compound, space group, system, functional, remark, average volume per atom [Å^3/atom], experimental value
ScZr7, Immm, -, r²SCAN, -, 23.5, -
Ga3Co2Fe3, "R3m, #160", -, r²SCAN, -, 12.1, -
ZnHg2MgSe4, "C2, #5", -, GGA-PBEsol, -, 26.4, -
SnAgCuBeTe4, "I-4, #82", -, GGA-PBEsol, -, 27.7, -
Y3In5, Cmcm, -, r²SCAN, -, 25.8, -
PdPtAuZn, I4/mmm, -, PET-OMat-S (machine-learned potential), -, 15.6, -
ordered In0.375Ga0.625Sb, "R3m, #160", -, GGA-PBEsol, -, 30.8, -
Ru4ZrSc5, "P4/mmm, #123", -, r²SCAN, -, 17.9, -
Ru3Zr4FeTe4, "Pm, #6", -, r2SCAN+rVV10, -, 18.5, -
Cu2GeS3, P31m, -, SOGGA, -, 17.9, -
Si4CSn2Ge, "P1, #1", -, PET-OMAD-S (machine-learned potential), doubtful: it relaxed to a cell whose proportions differ from the given one's by over 8%, 19.5, -
HgK2RbF6, "P2_1/c, #14", -, r²SCAN, -, 19.2, -
HfNb3O6, R-3, -, MACE-MPA-0 (machine-learned potential), -, 14.4, -
Ag2GeSSe2, Cmc21, -1.2% biaxial strain in the (001) plane, r²SCAN, -, 24.1, -
Fe2Y2C, "R-3m, #166", -, r²SCAN, -, 17.6, -
TiPtNiZn, I-4m2, -, MACE-MPA-0 (machine-learned potential), -, 13.9, -
CrBaF6, "R-3m, #166", -, r2SCAN+rVV10, -, 13.6, volume 13.83 Å³/atom (diffraction)
CGe2Si5, "P3m1, #156", -, HSE, -, 18.4, -
BeCd4S5, I-4, at 0.5 GPa, MACE-MPA-0 (machine-learned potential), -, 23.0, -
Ta2Zr3HfN6, "C2, #5", -, r²SCAN, -, 11.5, -
Sn3Rb4Cl10, "I4/mmm, #139", -, r2SCAN+rVV10, -, 33.9, -
Hf3Co2IrGa3, P-62m, -, r²SCAN, -, 15.7, -
Sr2YAgCu2O7, Ima2, -, r²SCAN, -, 13.0, -
Ba2Ge5Si3O18, "P-6, #174", -, r²SCAN, -, 13.5, -